Computed values

With optB86b-vdW, we obtain for ordered Sn0.9Si0.1 (space group I-4, No. 82) a formation energy of 0.04 eV atom⁻¹.

With PET-OMAD-S (machine-learned potential), we obtain for ordered Cs1.5Rb0.5NaP (space group P3m1, No. 156) a formation energy of -0.25 eV atom⁻¹.

With DFT (LDA), we obtain for ordered Hf0.5Ti1.5SiC3 (space group P3m1, No. 156) a formation energy of -0.08 eV atom⁻¹.

Calculations on HfNi4Au (space group F-43m, No. 216) with vdW-DF-C09 yield a formation energy of -0.47 eV atom⁻¹.

With DFT-r2SCAN, we obtain for GdYAl (space group Pnma, No. 62) a formation energy of -0.33 eV atom⁻¹.

With DFT-r2SCAN, we obtain for ordered Hg0.5Zn0.25Cd0.25S (space group Pm, No. 6) (2 + 2 superlattice) a formation energy of -0.52 eV atom⁻¹.

Calculations on LaCe2I6 (space group P-1, No. 2) with r2SCAN+rVV10 yield a formation energy of -1.55 eV atom⁻¹.

Calculations on MgYPd2 (space group P4/mmm, No. 123) with DFT-PBEsol yield a formation energy of -0.77 eV atom⁻¹.

Experimentally, PtAs2 (Pa-3) has a formation enthalpy of -175.7 kJ/mol (powder, 298 K, torsion effusion decomposition pressures). Calculations on sperrylite (PtAs2) with SCAN yield a formation energy of -0.70 eV atom⁻¹.

Measurements on TiS2 (P-3m1) find a formation enthalpy of -407.1 kJ/mol, or -1.4064 eV/atom (A (low-temperature solid), 298 K). Calculations on 1T-TiS2 with BLYP (remark: it relaxed far from the starting structure) yield a formation energy of -1.36 eV atom⁻¹.

With DFT-r2SCAN, we obtain for Sc3FeGe3 (space group C2/m) a formation energy of -0.74 eV atom⁻¹.

Calculations on GaSnBi (space group I4mm, No. 107) with DFT-HSE06 yield a formation energy of 0.14 eV atom⁻¹.

With AM05, we obtain for InMnGaF6 (space group P312, No. 149) a formation energy of -2.28 eV atom⁻¹.

With DFT-r2SCAN, we obtain for Ag2GeAsSe4 (space group P1, No. 1) a formation energy of -0.14 eV atom⁻¹.

Calculations on NaAgC5O5·2H2O (space group Pbcm, No. 57) with r2SCAN+rVV10 yield a formation energy of -0.89 eV atom⁻¹.

Calculations on Ag3SbTe4 (space group I-42m) with DFT-r2SCAN yield a formation energy of -0.06 eV atom⁻¹.

With DFT-r2SCAN, we obtain for MgZnSi (space group P6_3/mmc, No. 194) a formation energy of -0.01 eV atom⁻¹.

Calculations on BaSnPbO3 (space group Cc, No. 9) with DFT-r2SCAN yield a formation energy of -1.89 eV atom⁻¹.

With DFT-r2SCAN, we obtain for Sc5SeO4 (space group R-3m, No. 166) a formation energy of -2.76 eV atom⁻¹.

Calculations on Sc2Se3 (space group R-3c, No. 167) with DFT-PBEsol yield a formation energy of -1.68 eV atom⁻¹.

With PET-OMAD-S (machine-learned potential), we obtain for Ti4MgSiC2 (space group P-6m2) a formation energy of -0.71 eV atom⁻¹.

Calculations on Zr3BeO (space group Cmcm, No. 63) with DFT-r2SCAN yield a formation energy of -1.27 eV atom⁻¹.

With DFT-r2SCAN, we obtain for SrZrV2O8 (space group P-3m1, No. 164) a formation energy of -3.04 eV atom⁻¹.

With SevenNet-l3i5 (machine-learned potential), we obtain for Mg3Rh2Zn4 (space group C2/m, No. 12) a formation energy of -0.36 eV atom⁻¹.

Calculations on ReTe2 (space group Pa-3) with DFT-PBEsol yield a formation energy of 0.19 eV atom⁻¹.

Calculations on Mn3Pb (space group Pm-3m, No. 221) with DFT-r2SCAN (remark: not the ground state) yield a formation energy of 0.18 eV atom⁻¹.

Calculations on ordered CdS0.5Se0.25Te0.25 (space group P-4m2, No. 115) with PET-MAD-S 1.6 (machine-learned potential) yield a formation energy of -0.73 eV atom⁻¹.

In experiments on Sc2O3 (Ia-3), the formation enthalpy is -455.4 kcal/mol (298 K). With revTPSS, we obtain for cubic Sc2O3 (space group Ia-3) a formation energy of -3.62 eV atom⁻¹.

With DFT (LDA), we obtain for MgPb3Se2Te2 (space group Cmmm, No. 65) a formation energy of -0.54 eV atom⁻¹.

With DFT-PBEsol, we obtain for Fr2KLuI6 (space group Fm-3m, No. 225) a formation energy of -1.61 eV atom⁻¹.

With r2SCAN+rVV10, we obtain for SrSI (space group C2/m) a formation energy of -1.77 eV atom⁻¹.

With DFT-r2SCAN, we obtain for HgCdTe2 (space group I-42d) a formation energy of -0.38 eV atom⁻¹.